r²SCAN predicts that monoclinic LiAl₃Ti₂O₉ (C2/m, #12) has a mass density of 3.52 g cm⁻³, an energy above the convex hull of competing phases of 76 meV atom⁻¹ and a cohesive energy E_c of 6.32 eV/atom.
r2SCAN+rVV10 gives orthorhombic RbNbTe₃ (Pnna, #52) a mass density of 5.50 g cm⁻³, a cohesive energy E_c of 3.76 eV/atom and a Fermi-level density of states of 0.24 per eV per atom.
r2SCAN+rVV10 gives cubic Zr₆PdAl (Pm3̄, #200) a mass density of 6.89 g cm⁻³, an energy above the convex hull of competing phases of 51 meV atom⁻¹, a cohesive energy E_c of 5.80 eV/atom and a Fermi-level density of states of 1.19 per eV per atom.
r2SCAN+rVV10 gives orthorhombic Rb₃AuSi₄ (Pmmn, #59) a mass density of 3.77 g cm⁻³, an energy above the convex hull of competing phases of -32 meV atom⁻¹ and a cohesive energy E_c of 3.39 eV/atom.
Experimentally, SrCd2P2 (P-3m1) has a = 4.338 Å (powder, Guinier X-ray diffraction). GGA-PBEsol gives trigonal SrCd₂P₂ (P3̄m1, #164) a mass density of 5.363 g cm⁻³, a mean nearest-neighbour (NN) spacing of 2.712 Å, a lattice parameter a of 4.314 Å, a c of 7.191 Å and a mean distance d_avg of the 4 nearest atoms from the Cd site of 2.653 Å.
r²SCAN gives V2MoB6 (P6/mmm) a mass density of 5.98 g cm⁻³, an energy above the convex hull of competing phases of 64 meV atom⁻¹, a cohesive energy E_c of 6.39 eV/atom and a Fermi-level density of states of 0.36 per eV per atom.
GGA-PBE gives rhombohedral V₃B₄C (R3̄m, #166) a mass density of 5.31 g cm⁻³, an energy above the convex hull of competing phases of 76 meV atom⁻¹, a cohesive energy E_c of 6.77 eV/atom and a Fermi-level density of states of 0.47 per eV per atom.
r²SCAN gives cubic Ru₂GaGe (Fm3̄m, #225) a mass density of 10.60 g cm⁻³, an energy above the convex hull of competing phases of 1 meV atom⁻¹, a cohesive energy E_c of 5.12 eV/atom and a Fermi-level density of states of 0.46 per eV per atom.
r²SCAN predicts that tetragonal KAgFeTe₂ (I4̄m2, #119) has a mass density of 5.18 g cm⁻³, an energy above the convex hull of competing phases of 75 meV atom⁻¹ and a cohesive energy E_c of 3.03 eV/atom.
r2SCAN+rVV10 gives orthorhombic LiAgO₂ (Imm2, #44) a mass density of 5.05 g cm⁻³, an energy above the convex hull of competing phases of 80 meV atom⁻¹ and a cohesive energy E_c of 3.47 eV/atom.
r²SCAN gives hexagonal GdCo₃B₂ (P6/mmm, #191) a mass density of 9.09 g cm⁻³, an energy above the convex hull of competing phases of 37 meV atom⁻¹ and a cohesive energy E_c of 5.46 eV/atom.
r2SCAN+U gives tetragonal NaLaFeO₄ (P4/nmm, #129) a mass density of 5.19 g cm⁻³, an energy above the convex hull of competing phases of 87 meV atom⁻¹ and a Fermi-level density of states of 0.25 per eV per atom.